| crystal | space group | case | method | remark | result | experimental value |
|---|---|---|---|---|---|---|
| LaAuSe2 | C2/m | -3% biaxial strain in the (001) plane | DFT-r2SCAN | - | lowest optical phonon at the zone centre (negative if imaginary) 40.24 cm⁻¹; mean electronic relative permittivity 7.210; long-wavelength refractive index (mean over directions) 2.685 | - |
| trigonal Bi1 Hf1 Ir1 O6 | No. 163 | - | DFT-HSE06 | - | calculated least direct gap 0.75 eV | - |
| trigonal Ca3 Ni2 Sb4 Zn2 | No. 164 | - | DFT-r2SCAN | - | site moments (Ni) 0.30 μB | - |
| monoclinic Cs1 F1 O3 S1(010) surface | No. 14 | terminated by a half layer of O over S, Cs, OF, OF, Cs, S and 4 O, from the bulk band edges | DFT-r2SCAN | - | surface electron affinity 1.33 eV | - |
| MgBr2·H2O | Pnma | - | r²SCAN+rVV10 | - | mean electron effective mass 0.33 electron masses | - |
| orthorhombic Ge1 O4 V1 | No. 65 | - | r²SCAN+U | - | quadrupole coupling size (V) 11.8 MHz; highest NQR line (V) 2.53 MHz | - |
| trigonal Cd4 Mg2 S3 Se3 | No. 156 | under biaxial strain of -1% in the (0001) plane | DFT-PBEsol | - | lowest optical phonon at the zone centre (negative if imaginary) 22.71 cm⁻¹ | - |
| orthorhombic Be2 S3 Zn1 | No. 43 | n-type carriers | r²SCAN + spin-orbit coupling | - | Seebeck coefficient at 300 K (doping 1e+18 per cm³) -396 μV/K; Seebeck coefficient at 300 K (doping 1e+19 per cm³) -212 μV/K; Seebeck coefficient at 300 K (doping 1e+20 per cm³) -102 μV/K; Seebeck coefficient at 300 K (doping 1e+21 per cm³) -31 μV/K | - |
| tetragonal As1 Sb1 Sc2 Ti2 | No. 107 | - | DFT-r2SCAN | - | shear modulus 62.2 GPa; Young's modulus 155 GPa; Poisson ratio 0.25; density 5.43 g/cm³; hydrostatic bulk modulus 101 GPa; universal anisotropy index 0.60 | - |
| cubic Mn1 N1 | No. 216 | - | DFT-r2SCAN | - | bulk modulus 157 GPa | Mn1 N1 (I4/mmm): bulk modulus = 173 GPa (powder, X-ray diffraction in a diamond anvil cell) |
| hexagonal Ga2 Y1 | No. 191 | - | B3LYP | - | volume 21.7 Å³ per atom | volume = 21.05 Å³/atom (diffraction) |
| tetragonal Ba2 Ge4 In3 Mg1 | No. 115 | - | DFT-r2SCAN | - | mean Bader charge (Ba) 1.28 e; mean Bader charge (Mg) 1.45 e; mean Bader charge (In) 0.13 e; mean Bader charge (Ge) -1.10 e | - |
| amorphous As25Se75 | - | - | r²SCAN+D3 | a learned potential made the glass | formation energy 0.020 eV/atom | - |
| tetragonal Ca1 Rb1 Sb1 | No. 129 | absolute temperature 600 K | r²SCAN+rVV10 | - | frequency below which heat is carried (50%) 34 cm-1; frequency below which heat is carried (90%) 181 cm-1 | - |
| scheelite GdVO₄ | - | absolute temperature 600 K | DFT-r2SCAN | - | median free path (heat carriers) 13 nm; median speed (heat carriers) 2.9 km/s; median lifetime (heat carriers) 3.7 ps | - |
| monoclinic Br6 Er1 In1 Rb2 | No. 14 | - | r²SCAN+rVV10 | - | quadrupole coupling size (In) 31.2 MHz; highest NQR line (In) 5.07 MHz | - |